DFT results

GaNiSc (P63/mmc) was studied in r²SCAN, where its ρ equals 6.18 g/cc, its energy above the convex hull of competing phases equals 25 meV/atom, its cohesion energy equals 4.49 eV/atom and its DOS at the Fermi level equals 0.48 per eV per atom. Co6WTa (P4/mmm) was studied in LAK, where its DOS near E_F (about ±0.2 eV) equals 0.761 states/eV per atom. Within PBEsol, V3Ca2O5 (P42) is found to have a magnetic moment per atom of 0.00 μ_B/atom. Cu2PbO2 (P21/c) was studied in HSE06, where its calculated E_g^dir equals 2.30 eV. Experiment gives Cu2PbO2 (C2/c) a band gap of 1.7 eV (powder, optical measurement). Within PBEsol, B1 ZnO (remark: without LO-TO splitting) is found to have an ω_max(Γ) of 236 1/cm. As measured, ZnO (P63mc) has a highest zone-centre phonon of 552 cm⁻¹ (the silent B1 mode, at 10 K, by inelastic neutron scattering, on a single crystal). Within r2SCAN+rVV10, SnBaF4 (P4/nmm) is found to have a min ω_opt(Γ) of 50 1/cm, a frequency of the highest optical mode at the Γ point (LO–TO splitting included) of 460 1/cm and a lowest principal value of static ε_r of 7.68. Within PBE, Ta4WSiB2 (I4/mcm) is found to have a ρ of 14.38 g/cc, an energy above the convex hull of competing phases of -48 meV/atom, a cohesion energy of 7.94 eV/atom and a DOS at the Fermi level of 0.22 per eV per atom. Cd2Au4Sm (I4/mmm) was studied in r²SCAN, where its ρ equals 13.68 g/cc, its energy above the convex hull of competing phases equals -32 meV/atom and its DOS at the Fermi level equals 0.44 per eV per atom. Within HSE06, KNO3 (C2/c) is found to have a calculated bandgap energy of 5.16 eV. MoAlB MAB phase (Cmcm) was studied in r2SCAN+rVV10, where its average volume per atom equals 11.5 Å^3/atom. Experiment gives it a volume of 11.61 Å³/atom (diffraction). Within HSE06, Tl4OF2 (R-3m) is found to have a calculated bandgap energy of 0.12 eV. Sr2ZnSi2O7 (P-421m) was studied in r2SCAN, Reuss's bound at 300 K, where its B_R (300 K, r2SCAN) equals 93.5 GPa. NbTaSe2Cl2 (P3m1) was studied in HSE06, where its calculated E_g^dir equals 1.80 eV. rock salt LiCl (Fm-3m) was studied in PBEsol, where its bulk modulus K equals 35 GPa. As measured, it has a bulk modulus of 32.4 GPa. Within vdW-DF-cx, Be2LiH3I2 (P321) is found to have a magnetic moment per atom of 0.00 μ_B/atom. AlPtO2 (R-3m) was studied in HSE06, where its average volume per atom equals 10.3 Å^3/atom. AuBa2O2I (I4/mmm) was studied in r2SCAN+rVV10, where its calculated bandgap energy equals 2.70 eV. Within HSE06, Cs2GeF6 (Fm-3m) is found to have a calculated E_g^dir of 8.62 eV and a ρ of 3.95 g/cc. Experimentally, it has a density of 4.1 g/cm³ (I1_1). LiMoF6 (Fm-3m) was studied in r²SCAN, where its maximum local moment m_max equals 0.52 μB, its J_s equals 0.10 T and its energetic preference for ferromagnetism over the lowest-lying alternative ordering equals 1 meV per magnetic atom. Within r2SCAN+rVV10, V2In4O7 (P-3m1) is found to have a ρ of 5.08 g/cc, an energy above the convex hull of competing phases of 184 meV/atom and a cohesion energy of 4.94 eV/atom. KNiS2 (I-42d) was studied in r²SCAN, where its average volume per atom equals 23.2 Å^3/atom. MgCa (Pm-3m) (no spin) was studied in PBE, where its elastic shear modulus equals 13 GPa and its E-modulus equals 33 GPa. Within HSE06@PBE, rock salt BaSe (Fm-3m) (at 1.5 GPa) is found to have a calculated bandgap energy of 2.64 eV. In the lab, BaSe (NaCl structure, Fm-3m) at ambient pressure shows a band gap of 3.42 eV (2 K, indirect, X-Gamma). Within PBE, AlPtPd6 (Fm-3m) is found to have a ρ of 11.83 g/cc, a cohesion energy of 4.24 eV/atom and a DOS at the Fermi level of 1.31 per eV per atom.